{"formula": "Cd6SnSSe6", "sg": "R3m", "xc": "DFT-PBEsol", "volume per atom [A^3/atom]": 22.4}
{"formula": "Heusler NbCo2Al", "sg": "Fm-3m", "case": "+1.6% biaxial strain in the (001) plane", "xc": "DFT-r2SCAN", "volume per atom [A^3/atom]": 13.3}
{"formula": "CdNa2SiSe4", "sg": "I-42m, tetragonal", "xc": "DFT-HSE06", "volume per atom [A^3/atom]": 28.1}
{"formula": "Al2SiTe", "sg": "I-42d, tetragonal", "xc": "DFT (LDA)", "volume per atom [A^3/atom]": 25.6}
{"formula": "RaBa3Te4", "sg": "Pm-3m, cubic", "xc": "r2SCAN+rVV10", "volume per atom [A^3/atom]": 44.2}
{"formula": "CuCa2O2I2", "sg": "I4/mmm, tetragonal", "xc": "r2SCAN+rVV10", "volume per atom [A^3/atom]": 21.1}
{"formula": "Sn3Pt2", "sg": "R-3c, rhombohedral", "xc": "DFT-r2SCAN", "volume per atom [A^3/atom]": 22.9, "experiment": "Sn3Pt2 (P63/mmc): volume 21.08 Å³/atom (diffraction)"}
{"formula": "C9H4Cl3IO", "sg": "P-1, triclinic", "xc": "rVV10", "volume per atom [A^3/atom]": 14.7, "experiment": "volume 15.76 Å³/atom (296 K, diffraction)"}
{"formula": "Sr3Ba3As4P2", "sg": "P-62m, hexagonal", "xc": "DFT-PBEsol", "volume per atom [A^3/atom]": 31.5}
{"formula": "RuSmAsO", "sg": "P4/nmm, tetragonal", "xc": "DFT-r2SCAN", "volume per atom [A^3/atom]": 17.0}
{"formula": "Ni2La2O7", "sg": "Fd-3m, cubic", "xc": "DFT-HSE06", "volume per atom [A^3/atom]": 11.9}
{"formula": "ScBeON", "sg": "Pca2_1, orthorhombic", "xc": "r2SCANh", "volume per atom [A^3/atom]": 9.4}
{"formula": "Cd3Al2P4", "sg": "C2/c", "xc": "DFT-r2SCAN", "volume per atom [A^3/atom]": 22.0}
{"formula": "SnCdMgO4", "sg": "Imma, orthorhombic", "xc": "DFT-r2SCAN", "volume per atom [A^3/atom]": 12.7}
{"formula": "B2 AlRh", "case": "(110) biaxial strain, ε = +1%", "xc": "DFT-PBEsol", "volume per atom [A^3/atom]": 13.4}
{"formula": "In3NaK2Cl6", "sg": "C2/m, monoclinic", "xc": "r2SCAN+rVV10", "volume per atom [A^3/atom]": 28.9}
{"formula": "Pb5Sc6", "sg": "Ibam, orthorhombic", "xc": "DFT-r2SCAN", "volume per atom [A^3/atom]": 24.6}
{"formula": "HfCu3S4", "sg": "Amm2, orthorhombic", "xc": "DFT-r2SCAN", "volume per atom [A^3/atom]": 17.9}
{"formula": "TiNa6I8", "sg": "R-3m, rhombohedral", "xc": "r2SCAN+U+rVV10", "volume per atom [A^3/atom]": 34.0}
{"formula": "SnVSe4", "sg": "P-1, triclinic", "xc": "rVV10", "remark": "doubtful: it relaxed to a cell whose proportions differ from the given one's by over 8%", "volume per atom [A^3/atom]": 24.1}
{"formula": "TlRe2Hf3", "sg": "P4/mmm, tetragonal", "xc": "DFT-r2SCAN", "volume per atom [A^3/atom]": 19.1}
{"formula": "AlNi9Sb2", "sg": "P4/mmm, tetragonal", "xc": "DFT-r2SCAN", "volume per atom [A^3/atom]": 12.0}
{"formula": "BeSiTe2", "sg": "R3m, rhombohedral", "xc": "r2SCAN+rVV10", "volume per atom [A^3/atom]": 25.9}
{"formula": "Pt2Ni21B6", "sg": "Fm-3m, cubic", "xc": "DFT-r2SCAN", "volume per atom [A^3/atom]": 9.8}
{"formula": "InCo2Mn", "sg": "Fm-3m, cubic", "xc": "MACE-MPA-0 (machine-learned potential)", "volume per atom [A^3/atom]": 13.7}
{"formula": "PbZnAg2Se4", "sg": "I-42m, tetragonal", "case": "under an applied pressure of 3 GPa", "xc": "DFT-PBEsol", "volume per atom [A^3/atom]": 25.1}
{"formula": "Sn4Ni3Sc4", "sg": "R3, rhombohedral", "xc": "DFT-r2SCAN", "volume per atom [A^3/atom]": 20.6}
{"formula": "GaCu2Ni2", "sg": "C2/m, monoclinic", "xc": "DFT-r2SCAN", "volume per atom [A^3/atom]": 11.4}
{"formula": "InGeO", "sg": "P4_2/mcm, tetragonal", "xc": "r2SCAN+rVV10", "volume per atom [A^3/atom]": 20.2}
{"formula": "TlGeF3", "sg": "P1, triclinic", "xc": "DFT-r2SCAN", "volume per atom [A^3/atom]": 20.7}
{"formula": "CuNi2VS4", "sg": "P-42m", "xc": "DFT-r2SCAN", "volume per atom [A^3/atom]": 18.5}
{"formula": "MnF3", "sg": "P2_12_12_1, orthorhombic", "xc": "r2SCAN+U+rVV10", "volume per atom [A^3/atom]": 11.9, "experiment": "MnF3 (C2/c): volume 12.55 Å³/atom (diffraction)"}